Crystal	Symmetry	System	Method	Remark	Result	experiment
Ca3(BO3)As	P6_3/mmc, hexagonal	-	r2SCAN shifted to the HSE06 gap	-	RI (long-wavelength limit) 2.21; clamped-ion dielectric permittivity ε(∞) 4.91; refractive index at 589 nm 2.39; birefringence Δn at long wavelengths 0.109; birefringence at a wavelength of 589 nm 0.178; Abbe's number 8.2	-
corundum-type In2S3	-	+1% axial strain in the [11-20] direction	DFT-HSE06	-	volume 22.2 Å³/atom	unstrained In2S3 (R-3c): volume = 21.83 Å³/atom (diffraction)
MgB4	P6/mmm, hexagonal	-	r2SCAN+rVV10	-	mass per unit volume 2.64 g/cc; energy of cohesion 5.27 eV per atom; DOS at the Fermi level 0.172 per eV per atom	MgB4 (Pnma): density = 2.495 g/cm³ (pycnometry)
KCl(100)/tetragonal GeO2(100) heterojunction	-	-	r2SCAN+rVV10 with HSE06 band edges	-	hole barrier from KCl into GeO2 1.83 eV; electron barrier from GeO2 into KCl 4.68 eV	-
In2Al4P5As	P3m1	-	SevenNet-0 (machine-learned potential)	without LO-TO splitting	highest-frequency Γ mode without LO–TO splitting 406 cm^-1	-
Ga3BN4	Cm	(010) surface	band alignment in G0W0 (on r2SCAN's bands)	the crystal distorts in a learned potential	surface ionisation potential of the most stable crystal face from one-shot GW 6.56 eV; surface EA (G0W0) 2.57 eV	-
Ni3Pd2Al	C2/m, monoclinic	lattice fixed to that of Ni3Cu2Al	DFT-PBEsol	-	mean density of states in a window of roughly ±0.2 eV centred on EF 0.880 states/eV per atom	-
ZnTe	P6_422, hexagonal	Ta at the Zn position, 1/12 substitution	r2SCAN+rVV10	-	total magnetic moment per cell 3 μ_B; largest on-site spin moment 1.776 μ_B	-
ErAl3C3	P6_3/mmc, hexagonal	-	DFT-r2SCAN	-	compression modulus 172 GPa	-
SrBi2TiO6	R3, rhombohedral	-	DFT-r2SCAN	-	average QTAIM charge of Sr 1.60 e; average QTAIM charge of Bi 1.90 e; average QTAIM charge of Ti 2.30 e; average QTAIM charge of O -1.28 e	-
Sr2CrOsO6	R-3, rhombohedral	-	DFT-r2SCAN	-	ΔHf -2.43 eV per atom	-
AgNCO	P2_1/m, monoclinic	-1.5% axial strain in the [100] direction	r2SCAN+D3(BJ)	-	lowest optical phonon frequency at Γ (imaginary shown as negative) 31.12 cm^-1	-